## Ga2PN [P4/mmm, No. 123], biaxial ε_∥ = +2.4%, (001) plane
rev-vdW-DF2 results
V/N: 14.1 A^3/atom

## GaPdYMg [F-43m, No. 216]
DFT-PBEsol results
V/N: 19.0 A^3/atom

## rock salt ThS
r2SCAN-L results
V/N: 23.5 A^3/atom
experiment: volume = 22.93 Å³/atom (diffraction)

## BaSe3 [Pc, No. 7]
r2SCANh+SOC results
remark: doubtful: it relaxed to a cell whose proportions differ from the given one's by over 8%
V/N: 32.6 A^3/atom
experiment: BaSe3 (P-421m): volume = 28.15 Å³/atom (diffraction)

## CdCN2 [R-3m, No. 166]
PBEsol0 results
V/N: 13.0 A^3/atom
experiment: volume = 13.10 Å³/atom (diffraction)

## BaMgBiH [P3m1]
r2SCAN+rVV10 results
V/N: 26.4 A^3/atom

## ZnCoLa4 [P21/m, No. 11]
DFT-r2SCAN results
V/N: 28.7 A^3/atom

## TlLiKI3 [P21/m, No. 11]
r2SCAN+rVV10 results
V/N: 41.0 A^3/atom

## Rh5Ba2B4 [Fmmm, No. 69]
DFT-r2SCAN results
V/N: 15.1 A^3/atom

## Ti2ZrHfSe2Te6 [Pm, No. 6], 2/2 superlattice
rev-vdW-DF2 results
V/N: 27.0 A^3/atom

## Pt2W [Immm, No. 71]
DFT-r2SCAN results
V/N: 15.2 A^3/atom

## Li4MgPt2In [P-4m2]
DFT-r2SCAN results
V/N: 15.5 A^3/atom

## SnPt14Pd [Amm2, No. 38]
DFT-r2SCAN results
V/N: 15.5 A^3/atom

## In2KRbI4 [P2/m, No. 10]
r2SCAN+rVV10 results
V/N: 43.8 A^3/atom

## Pd2PtCd [P4/mmm, No. 123]
DFT-PBEsol results
V/N: 15.5 A^3/atom

## Ti2Hf2CN3 [P4mm, No. 99]
DFT-HSE06 results
V/N: 10.8 A^3/atom